Calculated properties

When ZrTiFe2Ir2Si2 (P-4m2) is calculated with PET-OMat-S (machine-learned potential), the volume is 14 Å³ per atom.

We ran r2SCAN on the Sc-Rh-In compound ScRh2In (Fm-3m) and found that its volume is 16 Å³ per atom.

We ran r2SCAN on the potassium silver selenide KAgSe (P4/nmm) and found that its volume is 26 Å³ per atom. Experimentally, it has a volume of 25.84 Å³/atom (diffraction).

We ran r²SCAN+U on NaCoTaO4 (Pc) and found that its volume is 12 Å³ per atom.

We ran TM on InAl2BSb4 (P3m1) and found that its volume is 27 Å³ per atom.

We ran r²SCAN+rVV10 on the lithium silver plutonium chloride Li2AgPuCl8 (P-1) and found that its volume is 24 Å³ per atom.

When the cadmium zinc phosphide CdZnP4 (C222_1) is calculated with HSEsol, the volume is 18 Å³ per atom.

When the Nb-Al-Sn compound Nb12AlSn3 (Pmmm) is calculated with r2SCAN, the volume is 18 Å³ per atom.

We ran r²SCAN+D3(BJ) on C9H8ClNO3 (P-1) (at 6 GPa) (remark: doubtful: the cell isn't fully relaxed) and found that its volume is 8 Å³ per atom. Measurements on C9H8ClNO3 (P-1) at ambient pressure find a volume of 10.76 Å³/atom (120 K, diffraction).

When wolframite InTaO4 (P2/c) is calculated with PBEsol, the volume is 12 Å³ per atom. Experiment gives it a volume of 11.98 Å³/atom (diffraction).

We ran r2SCAN on the Ta-Ni-Pt compound TaNiPt6 (Fmmm) and found that its volume is 15 Å³ per atom.

We ran r²SCAN+U on the strontium vanadium oxide Sr16V8O31 (P1) and found that its volume is 14 Å³ per atom.

When Ga1 N1 O1 Zn1 (Pmc2_1) is calculated with r2SCAN, the volume is 12 Å³ per atom.

When Mn2As (P4/nmm) is calculated with r2SCAN, the volume is 16 Å³ per atom. As measured, it has a volume of 14.86 Å³/atom (diffraction).

We ran PET-OMat-S (machine-learned potential) on the Pt-Cu compound PtCu8 (I4/mmm) and found that its volume is 12 Å³ per atom.

When the Ta-Ru compound Ta3Ru4 (R-3) is calculated with r2SCAN, the volume is 15 Å³ per atom.

When Cu8Sn (I4/mmm) is calculated with r2SCAN, the volume is 13 Å³ per atom.

We ran rVV10 on Mo1 S3 Se1 W1 (Cm) and found that its volume is 19 Å³ per atom.

We ran r2SCAN on the V-Rh-Ir compound V2RhIr3 (Cmmm) and found that its volume is 14 Å³ per atom.

When LaZr2N2 (Immm) is calculated with r2SCAN, the volume is 17 Å³ per atom.

When Cu2TlAlSe2S2 (P1) is calculated with r2SCAN, the volume is 22 Å³ per atom.

We ran PET-MAD-S 1.6 (machine-learned potential) on 2H-SiGe and found that its volume is 21 Å³ per atom.

When the Ag-In compound Ag2In (Cmcm) (-0.75% (001) biaxial strain) is calculated with HISS, the volume is 19 Å³ per atom.

When the manganese selenide MnSe (I-4m2) is calculated with r2SCAN, the volume is 25 Å³ per atom. Experiment gives MnSe (P63mc) a volume of 24.70 Å³/atom (diffraction).